DFT results

At the r²SCAN+SOC level, holes in In4Sn3O12 (space group P1) (remark: The holes are so heavy that they may hop rather than move in bands, which the calculation assumes) shows a peak τ-scaled power factor σS²/τ at room temperature of 10 ×10¹⁰ W/(m K² s), a peak τ-scaled power factor σS²/τ at 600 K of 11 ×10¹⁰ W/(m K² s) and a peak τ-scaled power factor σS²/τ at 900 K of 10 ×10¹⁰ W/(m K² s).
According to r²SCAN+rVV10, Sr2Sn(100) [Pnma] with a BiOF(001) [P4/nmm] overlayer has an ideal work of separation (W_sep) of 0.66 J/m² and a d_min (film–substrate) of 2.43 Å.
At the PET-OMat-S (machine-learned potential) level, V2RhPt3 (space group Pmm2) shows a cell volume per atom of 14.5 Å³/atom.
At the r²SCAN+rVV10 level, Sr2CdI6 (space group P-31m, No. 162) shows a convex hull distance ΔE_hull of 31 meV per atom, a cohesive energy of the solid of 3.05 eV atom⁻¹, a ρ of 4.56 g/cc and a formation energy per atom including spin-orbit coupling of -1.485 eV atom⁻¹.
At the DFT (r2SCAN) level, NiAs-type PtSn (space group P6_3/mmc, No. 194) shows a density of states within about 0.2 eV of the Fermi energy of 0.350 states/eV per atom and a mean Fermi velocity ⟨v_F⟩ of 10.15 10⁵ m/s.
According to r²SCAN+U, CrVO4-type iron phosphate has a compression modulus of 111 GPa. In experiments on it, the bulk modulus is 104 GPa (high-pressure neutron powder diffraction).
According to r²SCAN+U, CaMnO2 (space group P4/mmm) has a ⟨q_Bader⟩(Ca) of 1.52 e, a ⟨q_Bader⟩(Mn) of 1.45 e and a ⟨q_Bader⟩(O) of -1.48 e.
At the DFT-PBEsol level, In7As2Sb5 (space group R3m, No. 160) (uniaxial [11-20] strain of -1.5%) shows a cell volume per atom of 32.6 Å³/atom.
At the DFT (r2SCAN) level, RhPt4 (space group I4/m) shows a 450 nm reflectance of 73 %, a 550 nm reflectance of 76 %, a 633 nm reflectance of 77 % and a 650 nm reflectance of 78 %.
At the DFT (r2SCAN) level, LiLaS2 (space group P21/c) shows a convex hull distance ΔE_hull of 0.0 meV per atom, a cohesive energy of the solid of 5.00 eV atom⁻¹ and a ρ of 3.97 g/cc.
At the DFT (r2SCAN) level, NbVW (space group Imma) shows a real part of the dielectric function at 633 nm of 9.4 and an Im(ε) at 633 nm of 39.
According to DFT (r2SCAN), La3Ni4Si2 (space group C2/m, No. 12) has an E_form of -0.58 eV atom⁻¹.
According to DFT (r2SCAN), La2Pt4AuSi3 (space group P-4m2, No. 115) has a real part of the dielectric function at 633 nm of -2.0 and an Im(ε) at 633 nm of 13.
According to DFT (r2SCAN), MgCdS2 (space group P-4m2, No. 115) (T/K = 300) has a median heat-carrier MFP of 96 nm, a median speed of heat-carrying phonons of 2.6 km/s and a thermal-conductivity-weighted median phonon lifetime of 38 ps.
At the DFT (r2SCAN) level, terbium(III) oxide (space group C2/m, No. 12) shows a C46 of 7.2 GPa.
According to rVV10, Nb3SnS7Se (space group P3m1, No. 156) has a cell volume per atom of 21.2 Å³/atom.